Simulation summary

Formula & Space group & Case & Theory & Volume [Å^3/atom] & experiment \\
\hline
Sr3LaRh8 & R3m & - & r²SCAN & 18.9 & - \\
BaAuZn2Si & I4mm & - & HSEsol & 21.0 & - \\
Zn2ScSbO6 & R3 & - & r²SCAN & 11.1 & - \\
Ba3Sr3Ir3Al2Ga & Cm & uniaxial strain ε = -0.8% along [010] & HSEsol & 34.0 & - \\
K3Cu2Cl9 & P-3m1 & - & r²SCAN & 24.0 & - \\
CH4N2S & Pmc21 & - & r2SCAN+rVV10 & 10.5 & - \\
KCa2TaO5 & Immm & - & GGA-PBEsol & 14.2 & - \\
AgZnVSO3 & P1 & - & GGA-PBEsol & 16.4 & - \\
Rb2CdSbH & P21/m & - & GGA-PBEsol & 33.4 & - \\
NaInSn2Br6 & P1 & - & r2SCAN+rVV10 & 33.5 & - \\
HgZn4SeTe4 & Cm & -0.75% biaxial strain in the (001) plane & HSE & 28.7 & - \\
YPt2In7 & I4/mmm & - & r²SCAN & 22.9 & - \\
Mg2TaPt9 & P4/mmm & - & r²SCAN & 15.3 & - \\
NbSn2S6 & R-3 & - & HSE06+D3(BJ) & 21.2 & - \\
Ta2MoRh & P4/mmm & - & r²SCAN & 16.3 & - \\
fluorite-type CoSi2 & Fm-3m & - & vdW-DF3-opt2 & 12.7 & volume = 12.87 Å³/atom (diffraction) \\